Simulation summary

Q: What does DFT (r2SCAN) give for Ba<sub>2</sub>AgPuO<sub>6</sub> in I4/m, tetragonal?
A: The volume is 16.0 Å³ per atom.

Task: estimate the r2SCAN+U result for Fe<sub>5</sub>(PO<sub>4</sub>)<sub>4</sub> in P-1, triclinic.
Answer: volume 12.2 Å³ per atom

Task: estimate the MACE-MPA-0 (machine-learned potential) result for Li7Mn5O12 in P2/m (-1% biaxial strain in the (100) plane).
Answer: volume 9.1 Å³ per atom

Q: What does GAM give for silver aluminate in P6<sub>3</sub>/mmc, hexagonal?
A: The volume is 11.7 Å³ per atom.
Experimentally, AgAlO2 (P63/mmc) has a volume of 11.09 Å³/atom (diffraction).

Q: What does MS-B86bl give for InTe<sub>2</sub> in P-3m1, trigonal?
A: The volume is 30.0 Å³ per atom.

Q: What does PET-MAD-S 1.6 (machine-learned potential) give for NiPd<sub>2</sub>CuSn<sub>4</sub> in C2/m, monoclinic (-1.2% uniaxial strain along [001])?
A: The volume is 18.9 Å³ per atom.

Q: What does DFT (PBEsol) give for AgAuAl<sub>2</sub> in Pm, monoclinic (1 + 1 superlattice)?
A: The volume is 16.7 Å³ per atom.

Q: What does DFT (r2SCAN) give for LuAl<sub>2</sub> in P6/mmm, hexagonal?
A: The volume is 19.5 Å³ per atom.